DFT results

[r²SCAN+rVV10] monoclinic Rb2NpSe3 (C2/m): maximum sphere-projected spin moment = 3.08 μB
[HSE06] rhombohedral Cd3Hg2Se2Te3 (R3m): computed direct band gap = 0.450 eV
[r2SCAN] rhombohedral barium cyanate (R-3c): highest polar longitudinal optical phonon frequency = 1568 1/cm
[r²SCAN with HSE06 band edges] rhombohedral CaAl2O(BO3)2 (R-3c), substitutional F impurity at the O site (F(O)), Wyck. 6a, frac. coords. 0 0 0.25: free-to-bound emission linewidth at 300 K (hole capture in charge state -1) = 0.88 eV
[r2SCAN] trigonal NiRhZn (P-3m1): electric field gradient V_zz at Rh = -1.31 ×10²¹ V/m², quadrupole asymmetry parameter for rhodium = 0.00, electric field gradient V_zz at Zn = -1.09 ×10²¹ V/m², quadrupole asymmetry parameter for zinc = 0.00, Zn quadrupolar coupling magnitude = 3.22 MHz, highest pure quadrupole resonance frequency of zinc = 0.967 MHz
[r²SCAN+rVV10] Ni2CrSe6 (C2/m): average Ni Bader charge = 0.49 e, average Cr Bader charge = 1.21 e, average Se Bader charge = -0.37 e
[r2SCAN] tetragonal Zr5CuZn4 (P4/mmm): ε_2^inter(3 eV) = 15, ε_2^inter(5 eV) = 7.2
[r²SCAN+rVV10] D03 Fe3Si(110) on top of monoclinic Bi2In4S9(001) (remark: this method failed a lab check: work of separation): work of separation per unit area = 1.92 J m⁻²
[HSE06 with r²SCAN's spin-orbit shift] bilayer with SnSe2 on top of Bi2Te2Se: computed band gap E_g of SnSe2 = 1.45 eV
[r2SCAN] CaScAgIn (F-43m): Ca 3d PDOS at E_F (states/eV/Ca atom) = 0.36, Sc 3d PDOS at E_F (states/eV/Sc atom) = 1.00, Ag 4d PDOS at E_F (states/eV/Ag atom) = 0.067, In 5s PDOS at E_F (states/eV/In atom) = 0.013, In 5p PDOS at E_F (states/eV/In atom) = 0.58
[HSE06] tetragonal Cs2Tl8Al10HfGe9O40 (P-4): computed smallest direct gap = 4.83 eV, mass density = 4.53 g/cm³, formation energy ΔE_cp relative to the most competing phases = 21 meV per atom
[r²SCAN shifted to the HSE06 gap] monoclinic Sr3La(CN2)2F5 (Cm): real part of the refractive index at 589 nm with the electric field 10° off the a axis = 1.65, refractive index at 589 nm at 40° to the c axis = 1.75, n_b(589 nm) = 1.91
[r²SCAN+SOC] rhombohedral GaCrV3Se8 (R3m): V orbital magnetic moment (spin quantization axis along c) = -0.015 μB, V orbital moment for magnetization along the a axis = -0.028 μB
[HSE06] monoclinic Cd2Pb2SeS3 (C2): E_form = -0.58 eV per atom
[r²SCAN+SOC] monoclinic BiSc3S6 (P2_1/m), holes: 300 K Seebeck coefficient when doped to 1e+18 carriers per cubic centimeter = 528 uV/K, 300 K Seebeck coefficient when doped to 1e+19 carriers per cubic centimeter = 331 uV/K, 300 K Seebeck coefficient when doped to 1e+20 carriers per cubic centimeter = 146 uV/K, 300 K Seebeck coefficient when doped to 1e+21 carriers per cubic centimeter = 44 uV/K
[r2SCAN] rhombohedral Y9Sb7O24 (R3m): bulk elastic modulus = 87 GPa
[r2SCAN] cubic americium monotelluride (Fm-3m): magnetization M = 3.50 μB per atom
[r²SCAN+rVV10] tetragonal In2GeS (I-42d), calculated at 600 K: force from third-order IFCs as % of that from second-order IFCs at classical thermal displacements = 28, four-phonon scattering as a percentage of all scattering of heat-carrying phonons = 33, tunnelling contribution as a percentage of thermal conductivity = 5
[vdW-DF-cx] orthoferrite samarium ferrite: E_form = -2.54 eV per atom [experiment: formation enthalpy = -1367 kJ/mol (compiled experimental thermochemistry)]
[r²SCAN+SOC] YbAgBi (P63mc) (remark: The undoped crystal's own electrons and holes change the coefficient by 10 μV/K or more up to 10²¹ per cm³ at 300 K, up to 10²¹ at 600 K and up to 10²¹ at 900 K, and the second set's often at heavier doping and lower temperature too. Those values, of which some even have their sign reversed, hang on the overlap, and on giving electrons and holes the same relaxation time. r2SCAN can close a real gap): relaxation-time-normalized electrical conductivity of the undoped crystal parallel to the a axis at 300 K = 62 ×10¹⁸ per Ω m s, relaxation-time-normalized electrical conductivity of the undoped crystal parallel to the a axis at 600 K = 110 ×10¹⁸ per Ω m s, relaxation-time-normalized electrical conductivity of the undoped crystal parallel to the a axis at 900 K = 160 ×10¹⁸ per Ω m s, undoped electrical conductivity over relaxation time along the c axis at 300 K = 25 ×10¹⁸ per Ω m s, undoped electrical conductivity over relaxation time along the c axis at 600 K = 40 ×10¹⁸ per Ω m s, undoped electrical conductivity over relaxation time along the c axis at 900 K = 60 ×10¹⁸ per Ω m s
[r2SCAN] GdYS3 (Pnma): Néel point = 7.4 K, mean-field critical temperature = 13 K, Weiss constant θ = -13 K, magnon band width = 0.97 meV, fastest spin-wave speed = 0.54 km s⁻¹
[PBEsol] tetragonal ZrVGa (P4/nmm), lattice fixed to that of ZrVSi: frequency of the lowest Γ-point optical mode (negative values denote imaginary frequencies) = 117.6 1/cm
[r2SCAN] triclinic Ti4GeSi7 (P-1): average Ti Bader charge = 1.26 e, average Ge Bader charge = -0.85 e, average Si Bader charge = -0.60 e
[r2SCAN] hexagonal Nb2MnCo3 (P6_3/mmc): average energy of a set of vacancies = 1.93 eV
[r²SCAN+U and HSE06] orthorhombic SrV2O4 (Pmmn) (remark: has imaginary modes): high-frequency dielectric constant ε_∞ = 4.09, index of refraction = 2.02, birefringence magnitude = 0.277, reflectance R (hν < E_g) = 0.114, electronic polarisability = 10.9 Å³ per formula unit, highest polar longitudinal optical phonon frequency = 681 1/cm
[PBEsol] tetragonal HfFeNiSi2 (I-4m2), -2.4% [001] uniaxial strain: frequency of the lowest Γ-point optical mode (negative values denote imaginary frequencies) = 136.5 1/cm
[a learned potential, harmonic, on a structure that the potential relaxed and DFT didn't] tetragonal Zr2Co2In (P4/mbm): lowest Γ-point optical phonon frequency from a machine-learned potential (negative if imaginary) = 100 1/cm, highest Γ-point phonon frequency without LO-TO splitting (machine-learning potential) = 219 1/cm, lowest vibrational wavenumber among modes that double the unit cell (machine-learned force field, negative when imaginary) = 62 1/cm, largest imaginary phonon frequency from a machine-learning potential (given as negative, 0 if none) = 0 1/cm, maximum phonon frequency (machine-learning potential) = 237 1/cm, average phonon frequency from a machine-learning interatomic potential = 146 1/cm
[r2SCAN] Zr2TaPd9 (P4/mmm): saturation magnetization = 0.041 T, spin polarisation P(E_F) = 30 %
[r2SCAN] (102)-oriented orthorhombic KAlSb4 surface (Pnma) (remark: perhaps lowered by a distortion): surface energy = 0.47 J m⁻²
[DD-r²SCANH] tetragonal Mg5CdZn2O8 (P4/mmm), at p = 10 GPa: computed band-gap energy = 3.88 eV
[r²SCAN+rVV10] orthorhombic V2MoO8(010) on top of hexagonal CuI(10-10): work of separation per unit area = 0.63 J m⁻², shortest distance across the interface = 1.90 Å, interface dipole potential step ΔV = 2.10 eV
[r2SCAN] rhombohedral Zn2InCr3S8 (R-3m): closest Zn–S contact distance = 2.33 Å, closest Cr–S contact distance = 2.42 Å, closest In–S contact distance = 2.57 Å